Computed values

Pd5Sn7 [I4mm] / r²SCAN / resistivity times mean free path along worst axis 26.6 ×10⁻¹⁶ Ω m²
Ti2Mn [I4/mmm] / r²SCAN / colour CIELAB (L*) 79 / colour CIELAB (a*) -2 / colour CIELAB (b*) -1 / colour CIELAB (C*) 2
HgCdS2 [Pna21], substitutional In impurity at the Cd site (In_Cd) / DD-RSH-CAM / transition level above valence band (+1/0) 1.69 eV / transition level below conduction band (+1/0) 0.00 eV
BaNi3 [R-3m] / SevenNet-l3i5 (machine-learned potential) / energy of formation -0.10 eV/atom
AgPdRhO4 [Imma] / r2SCAN+SOC (remark: The undoped crystal's own electrons and holes change the coefficient by 10 μV/K or more up to 10¹⁸ per cm³ at 300 K, up to 10²⁰ at 600 K and up to 10²¹ at 900 K, and the second set's often at heavier doping and lower temperature too. Those values, of which some even have their sign reversed, hang on the gap, and on giving electrons and holes the same relaxation time. r2SCAN usually makes a gap too narrow. HSE06 gives these bands a gap of 1.21 eV) / undoped Seebeck coefficient with scattering by density of states (300 K) -444 μV/K / undoped Seebeck coefficient with scattering by density of states (600 K) -229 μV/K / undoped Seebeck coefficient with scattering by density of states (900 K) -160 μV/K
Rb2AuF [R-3m] / GAM / static permittivity 7.6
Fr2YAgCl6 [Fm-3m] / r2SCAN+rVV10 / mean Bader basin volume (Fr) 41.7 Å³ / mean Bader basin volume (Ag) 18.7 Å³ / mean Bader basin volume (Y) 13.7 Å³ / mean Bader basin volume (Cl) 31.4 Å³
ThTcCl [R-3m] / r2SCAN+rVV10 / energy of formation -1.17 eV/atom
Y4SiAsTe2 [P2/m] / r2SCAN+rVV10 / unscreened plasma energy of free electrons 3.47 eV / least unscreened plasma energy over polarisations 3.06 eV / lowest plasmon 0.98 eV / width of clear window above plasmon 0.02 eV / sunlight absorbed by an opaque piece 63 % / daylight through a 10 nm film 44 %
Zn2Ga4Sn [C2/m] / r²SCAN / electrons per atom (filled shells, Zn 3d) 10 / band centre from the Fermi level (filled shells, Zn 3d) -7.79 eV / electrons per atom (filled shells, Ga 4s) 1.3 / band centre from the Fermi level (filled shells, Ga 4s) -6.03 eV / electrons per atom (filled shells, Ga 4p) 2.3 / band centre from the Fermi level (filled shells, Ga 4p) -4.06 eV
olivine-type CaMnSiO4 / r2SCAN+U / rms displacement at 298 K (Si, a) 0.073 Å / rms displacement at 298 K (Si, b) 0.070 Å / rms displacement at 298 K (Si, c) 0.061 Å / rms displacement at 298 K (O, a) 0.089 Å / rms displacement at 298 K (O, b) 0.084 Å / rms displacement at 298 K (O, c) 0.079 Å
CaAg2S2 [P-3m1], (11-20) surface, 4.1 Å film / TM / surface ionization energy 4.72 eV
orthorhombic perovskite MgTiO3 [Pnma] / PET-OMat-S (machine-learned potential) / volume 10.1 Å³/atom; vs experimental value: MgTiO3 (R-3): volume 10.25 Å³/atom (diffraction)
Sr3Al2P4 [C2/c], P interstitial (P_i), in the growth that favours it most / r2SCAN with HSE06 band edges / formation energy with Fermi level at valence band top (charge +1) 0.93 eV / formation energy with Fermi level at valence band top (charge 0) 1.45 eV / formation energy with Fermi level at valence band top (charge -1) 2.40 eV
TiSe3 [P21/m], +3.6% shear strain between [010] and [100] / rVV10 / lowest optical phonon at the zone centre (negative if imaginary) 39.54 cm⁻¹
Sc3GaN4 [Pmmm] / r²SCAN / volume 11.0 Å³/atom